First-principles data

| compound | space group | system | theory | remark | result | measured |
|---|---|---|---|---|---|---|
| Ca2NiPt4Ga3 | P-4m2 | - | r2SCAN meta-GGA | - | modulus of elasticity in shear 35.0 GPa; modulus of elasticity 96.0 GPa; ν 0.37; calculated density 10.4 g cm⁻³; incompressibility K 122 GPa | - |
| CrNi12Sn3 | P4/mmm | - | r2SCAN meta-GGA | - | net magnetic moment μ 0.10 μB/atom | - |
| Rb2Hg7 | P-3m1 | - | r2SCAN meta-GGA | - | elastic stiffness constant C11 22.3 GPa; elastic stiffness constant C12 13.8 GPa; elastic stiffness constant C13 14.1 GPa; elastic stiffness constant C33 24.9 GPa; elastic stiffness constant C44 7.9 GPa; elastic stiffness constant C14 1.9 GPa | - |
| Pr2Mn2O3Se2 | I4/mmm | - | r2SCAN meta-GGA | - | incompressibility 85 GPa | - |
| CsK2Na3I6 | C2/m | - | r2SCAN+rVV10 | - | calculated band-gap energy 4.32 eV | - |
| Li2Pd2H3 | P4/mmm | - | DFT (PBEsol) | - | logarithmic average phonon frequency ω_log 41.8 meV; defect-free London length λ_L 46 nm; superconducting coherence length in the clean limit 553 nm; superconducting gap variation over the Fermi surface 103 %; λ × mean-squared phonon energy 2057 meV² | - |
| scheelite-type BaMoO4 | - | (001) biaxial strain, ε = -3% | PET-OMat-S (machine-learned potential) | - | ΔE vs. the undeformed cell 9.952 meV per atom; avg. in-plane stress (+ = tension) -3.180 GPa | - |
| chalcopyrite AgAlSe2 | - | Ag diffusion via vacancies, ion charge: 1, path: the easiest | r2SCAN on a learned potential's paths | - | migration energy 0.37 eV | - |
| Ge4Sn2S3Se3 | Cm | - | MACE-MPA-0 (machine-learned potential) | doubtful: it relaxed to a cell whose proportions differ from the given one's by over 8% | V/N 24.3 Å³/atom | - |
| zinc blende MnTe | - | (100) surface | r2SCAN+rVV10 | - | surface energy σ 0.51 J/m2 | - |
| Cu2GeS3 | Imm2 | C substituting for S (next to 2 Cu and 2 Ge), 1 in 15 | DFT (PBEsol) | - | density of states within about 0.4 eV of the Fermi energy 0.291 states/eV per atom | - |
| cubic BAs | F-43m | C on As's site next to Si on As's site | r2SCAN meta-GGA | - | pair binding energy for C(As)[-] + Si(As)[-] → (C(As)-Si(As))[2-] (isolated defects minus complex) -0.49 eV | - |
| VMn2Ga | Fm-3m | - | PET-OMat-S (machine-learned potential) | - | V/N 12.4 Å³/atom | volume 14.15 Å³/atom (diffraction) |
| Y3CuO6 | P-1 | Y vacancy, on the 2i (0.39, 0.47, 0.73) site | r2SCAN with HSE06 band edges | further charges may be stable | zero-phonon line (ZPL) for hole capture at q = -1 1.22 eV; Franck-Condon shift d_FC for capture of a hole by a center of charge -1 0.50 eV; classical hole capture barrier (q = -1) 0.27 eV; photoluminescence peak energy for radiative recombination of a valence-band hole with the defect in charge state -1 0.73 eV | - |
| RaLaAlO4 | P212121 | - | r2SCAN meta-GGA | - | E_hull 0.0 meV per atom; energy of cohesion 6.26 eV/atom; calculated density 7.03 g cm⁻³; heat of formation with spin-orbit effects included -3.350 eV/atom | - |
| Ni6SiS2 | I4mm | - | r2SCAN meta-GGA | - | electronic DOS at the Fermi energy 0.48 per eV per atom | - |
| hexagonal WSi2 | P6222 | -1% biaxial strain in the (10-10) plane | r2SCAN meta-GGA | without LO-TO splitting | highest optical phonon frequency at Γ 438 cm⁻¹ | WSi2 (I4/mmm): highest zone-centre phonon 450 cm⁻¹ (film, Raman scattering) |
| YBO2Se | Cmc21 | (110) surface, ending in Se over Y, from the bulk band edges | HSE06 hybrid DFT | - | VBM depth below vacuum 5.84 eV | - |
| Ca3BiO6 | R-3 | - | r2SCAN meta-GGA | - | average phonon frequency 284 cm⁻¹; first-moment Debye temperature 544 K; largest phonon band gap 62 cm⁻¹; zero-point vibrational energy (ZPVE) 52.7 meV per atom; constant-volume specific heat capacity at 298 K 0.493 J/(g K) | - |
| LuAlWO6 | P312 | - | HISS | - | calculated minimum vertical band gap 5.371 eV | - |
| V2Mo | I4/mmm | - | SevenNet-0 (machine-learned potential) | - | formation enthalpy -0.12 eV/atom | - |
| Bi3S4 | R-3m | - | rVV10 | - | density of states within about 0.4 eV of the Fermi energy 0.356 states/eV per atom | - |
| amorphous Ge19S59Te22 | - | - | r2SCAN meta-GGA | a learned potential made the glass | static dielectric constant 10.133 | - |
| wurtzite BN | - | - | HSE06 hybrid DFT | - | calculated band-gap energy 6.53 eV | BN (h-BN, P63/mmc): band gap 6.1 eV |